| formula | symmetry | functional | result | measured |
|---|---|---|---|---|
| F6Fr2NaTi | C2/m, No. 12 | hybrid DFT (HSE06) | sizes of the largest moments within atomic spheres (Ti) 0.73 μB | - |
| Fe(CO3)2 | P-3 | hybrid DFT (HSE06) | sizes of the largest moments within atomic spheres (Fe) 3.96 μB | - |
| F6Na3Ti | P21/c, No. 14 | hybrid DFT (HSE06) | sizes of the largest moments within atomic spheres (Ti) 0.72 μB | - |
| CrO4W | P21/c, No. 14 | hybrid DFT (HSE06) | sizes of the largest moments within atomic spheres (Cr) 2.53 μB; sizes of the largest moments within atomic spheres (W) 0.48 μB | - |
| InGeWO6 | P42nm | hybrid DFT (HSE06) | sizes of the largest moments within atomic spheres (W) 0.42 μB | - |
| Sr2Fe2F10·H2O | Cmce | hybrid DFT (HSE06) | sizes of the largest moments within atomic spheres (Fe) 4.11 μB; sizes of the largest moments within atomic spheres (F) 0.10 μB | - |
| Rb3CaCe2S6 | C2/m | hybrid DFT (HSE06) | sizes of the largest moments within atomic spheres (Ce) 0.63 μB | - |
| AlCaIrO6 | P-31c, No. 163 | hybrid DFT (HSE06) | sizes of the largest moments within atomic spheres (Ir) 0.84 μB; sizes of the largest moments within atomic spheres (O) 0.23 μB | - |
| La2CuCoO6 | P21/c | hybrid DFT (HSE06) | sizes of the largest moments within atomic spheres (Co) 2.96 μB; sizes of the largest moments within atomic spheres (Cu) 1.01 μB | - |
| gamma-copper divanadate | - | hybrid DFT (HSE06) | sizes of the largest moments within atomic spheres (Cu) 0.76 μB | Cu2V2O7 (Fdd2): ordered moment 0.84 μB (for Cu, 5 K, neutron powder diffraction) |
| BaNiO4Y | I4mm, No. 107 | hybrid DFT (HSE06) | sizes of the largest moments within atomic spheres (Ni) 1.18 μB | - |
| CuF8KPd2 | P-1, No. 2 | hybrid DFT (HSE06) | sizes of the largest moments within atomic spheres (Cu) 0.83 μB; sizes of the largest moments within atomic spheres (Pd) 0.35 μB | - |
| FO3Ti2 | Pnnm, No. 58 | hybrid DFT (HSE06) | sizes of the largest moments within atomic spheres (Ti) 0.24 μB | - |
| manganese dinitrate (Mn(NO3)2) | Pa-3, No. 205 | hybrid DFT (HSE06) | sizes of the largest moments within atomic spheres (Mn) 4.34 μB | - |
| F9Li2Rb3Y | P-3m1, No. 164 | hybrid DFT (HSE06) | sizes of the largest moments within atomic spheres (F) 0.34 μB | - |
| F6HgNiZn | P-31c, No. 163 | hybrid DFT (HSE06) | sizes of the largest moments within atomic spheres (Ni) 1.76 μB | - |
| KMn2Cl6 | C2/m | hybrid DFT (HSE06) | sizes of the largest moments within atomic spheres (Mn) 4.17 μB | - |
| C4H8CuF2N2O2 | P21/c, No. 14 | hybrid DFT (HSE06) | sizes of the largest moments within atomic spheres (Cu) 0.81 μB | ordered moment 0.6 μB (for Cu, at 0.3 K, by neutron diffraction, on a deuterated crystal) |
| Cl2F5Rb3V2 | I4/mmm, No. 139 | hybrid DFT (HSE06) | sizes of the largest moments within atomic spheres (V) 2.26 μB | - |
| Bi4Fe4O15SrTi | Cm, No. 8 | hybrid DFT (HSE06) | sizes of the largest moments within atomic spheres (Fe) 3.83 μB; sizes of the largest moments within atomic spheres (O) 0.21 μB | - |
| Cs2TlMo3F12 | C2/m | hybrid DFT (HSE06) | sizes of the largest moments within atomic spheres (Mo) 1.70 μB | - |
| AsCeRh | Pnma, No. 62 | hybrid DFT (HSE06) | sizes of the largest moments within atomic spheres (Ce) 0.92 μB; sizes of the largest moments within atomic spheres (Rh) 0.11 μB | - |
| CaLa2CoO6 | P21/c | hybrid DFT (HSE06) | sizes of the largest moments within atomic spheres (Co) 1.02 μB | - |
| CuO6PdY2 | P21/c, No. 14 | hybrid DFT (HSE06) | sizes of the largest moments within atomic spheres (Cu) 0.74 μB | - |
| CuO6PtW | Pc, No. 7 | hybrid DFT (HSE06) | sizes of the largest moments within atomic spheres (Cu) 0.77 μB | - |
| F6O2V3 | P-1, No. 2 | hybrid DFT (HSE06) | sizes of the largest moments within atomic spheres (V) 1.51 μB; sizes of the largest moments within atomic spheres (O) 0.17 μB | - |
| BaAg2MnBr8 | P-1 | hybrid DFT (HSE06) | sizes of the largest moments within atomic spheres (Mn) 4.53 μB; sizes of the largest moments within atomic spheres (Ag) 0.30 μB; sizes of the largest moments within atomic spheres (Br) 0.14 μB | - |
| CrF4 | C2/c | hybrid DFT (HSE06) | sizes of the largest moments within atomic spheres (Cr) 1.56 μB | - |
| Li2MnCrO4 | C2/c | hybrid DFT (HSE06) | sizes of the largest moments within atomic spheres (Mn) 3.31 μB; sizes of the largest moments within atomic spheres (Cr) 2.44 μB | - |
| Br4InYb | P2/m, No. 10 | hybrid DFT (HSE06) | sizes of the largest moments within atomic spheres (Yb) 0.64 μB; sizes of the largest moments within atomic spheres (In) 0.12 μB | - |
| BrCoO2Sr | Cmcm, No. 63 | hybrid DFT (HSE06) | sizes of the largest moments within atomic spheres (Co) 1.73 μB | - |
| Cs2USBr5 | I4mm | hybrid DFT (HSE06) | sizes of the largest moments within atomic spheres (U) 1.12 μB; sizes of the largest moments within atomic spheres (S) 0.11 μB | - |